Zr2SnS5Se in P3m1, at 1 GPa by rVV10 => volume per atom 23.1 Å^3/atom
Cd2ZnSb2 in P3m1 by GGA-PBEsol => volume per atom 24.9 Å^3/atom
scandium selenide Sc5Se7 in C2/m by r²SCAN => volume per atom 22.2 Å^3/atom
Ga2AlN2As in P3m1, at 2 GPa by DFT-LDA => volume per atom 13.8 Å^3/atom
Si2B11P in Cm by r²SCAN => volume per atom 9.6 Å^3/atom
Ca5Mg4Ag in P4/mmm by r²SCAN => volume per atom 29.9 Å^3/atom
SrLi2SiTe4 in I-42m, +2.4% biaxial strain in the (001) plane by GGA-PBEsol => volume per atom 29.6 Å^3/atom
SrCaNCl in P6_3mc by r2SCAN+D4 => volume per atom 20.8 Å^3/atom
Pb4Sn2S3Se3 in Cm, -0.5% biaxial strain in the (100) plane by HSE => volume per atom 27.6 Å^3/atom
niobium phosphide Nb7P4 in C2/m by r²SCAN => volume per atom 15.8 Å^3/atom [measured: volume = 15.65 Å³/atom (diffraction)]
Ag2HgSnSe2Te2 in Fmm2 by PET-OMAD-S (machine-learned potential) => volume per atom 30.1 Å^3/atom
Si3Ge5 in R3m by r²SCAN => volume per atom 21.7 Å^3/atom